Simulation summary

CoIr₃ (space group P4/mmm, tetragonal) was studied in r²SCAN, where its optical reflectivity R at 450 nm equals 73 %, its optical reflectivity R at 550 nm equals 74 %, its optical reflectivity R at 633 nm equals 75 % and its optical reflectivity R at 650 nm equals 75 %. A random alloy of Al2.5Fe1.5C3 (space group R-3m) was studied in r²SCAN, where its heat of formation equals 0.2 eV/atom. Within r2SCAN+rVV10, without spin-orbit coupling, over all directions, orthorhombic LaInO3 (space group Pnma) is found to have a CBM effective mass of 0.48 m₀. AlCuTi (space group Imma, orthorhombic) was studied in MACE-MPA-0 (machine-learned potential), where its heat of formation equals -0.3 eV/atom. Within r2SCAN+rVV10, Sc5SbTe5 (space group C2/m) is found to have a C11 of 114 GPa, a C12 of 18.3 GPa, a C13 of 35.3 GPa, a C22 of 149 GPa, a C23 of 18.8 GPa and a C33 of 115 GPa. As₄F₁₃Rb (space group I-4, tetragonal) was studied in r²SCAN, where its ab-plane hole mass equals 8.5 m₀ and its hole effective mass along c equals 13 m₀. When LuTaO4 (M'-type fergusonite, P2/a, P2/c) is measured, a = 5.237, b = 5.424, c = 5.058 Å (ceramic, P2/a setting, powder XRD, on the paper's own axes). When unstrained LuTaO4 (phase not stated) is measured, the density is 9.75 g/cm³. Within r²SCAN, M'-LuTaO4 (space group P2/c) (-0.75% biaxial strain in the (010) plane) is found to have an a-axis length of 5.030 angstrom, a lattice parameter b of 5.471 angstrom, a cell parameter along the c axis of 5.212 angstrom, a D_calc of 9.780 g/cc, a mean distance to the closest neighbouring atom of 1.966 angstrom and a minimum first-shell distance around O of 1.872 angstrom. Within r²SCAN, Hf2TiN2 (space group C2/m) is found to have a CIELAB lightness of 76, a CIELAB red-green coordinate a* of 1, a CIELAB b* (+ yellow, − blue) of 2 and a CIE 1976 a,b chroma of 2.